SrB2O4 (space group Cccm), on the lattice of CaB2O4 by r²SCAN => onset of strong absorption (10 per μm) 9.469 eV, reflectance at 589 nm 6.889 %, refractive index at 589 nm 1.712, extinction coefficient at 589 nm 0.000, refractive index at 193 nm 1.897, extinction coefficient at 193 nm 0.023; vs observed: unstrained SrB2O4 (Pbcn): refractive index = 1.65 (powder, at 589 nm, middle principal value, grain immersion)
potassium sodium silver bromide KNaAgBr$_3$ (space group P2$_1$/m, monoclinic) by r2SCAN+rVV10 => hole mass (along b) 1.1 m_e, hole mass (at 7° from [101]) 13 m_e
NaCa3Dy2Ru6Si6 (space group P4mm) by r²SCAN => formation energy -0.76 eV/atom
ThRu4B4 (space group I41/acd) by r²SCAN => density 10.49 g/cm³, energy above competing phases -68 meV/atom, cohesive energy 6.79 eV/atom, states at Fermi level 0.13 per eV per atom
Mg2Ir2B (space group Immm) by r²SCAN => elastic constant (C44) 54.5 GPa, elastic constant (C55) 11.2 GPa, elastic constant (C66) 88.9 GPa
radium promethium platinum oxide Ra$_2$PmPtO$_6$ (space group Fm$\bar{3}$m, cubic) by r²SCAN => volume 15.7 Å³/atom
HfLaO$_x$N$_y$ glass (Hf:La = 67:33, O:N = 64:36) by r2SCAN+rVV10 (remark: a learned potential made the glass; this method failed its lab check; its conductivities tend to be low) => Allen-Feldman thermal conductivity at 300 K 0.755 W/(m K), thermal diffusivity at 300 K 0.334 mm²/s
In$_2$NiGeO$_6$ (space group R3, rhombohedral), 300 K by r2SCAN+U => cubic forces at classical thermal displacements percent of harmonic 14, four phonon percent of heat carrying phonons scattering 3, tunnelling percent of conductivity 3